compound & method & unit cell volume [Å³] \\
\hline
SmN (Fm-3m, Z = 4, diffraction) & experiment & 128.6 \\
V3Rh (A15, Pm-3n, 8 atoms per cell) & experiment & 109.6 \\
Cs3Ti2Cl9 (P63/mmc, 28 atoms per cell, diffraction) & experiment & 835.8 \\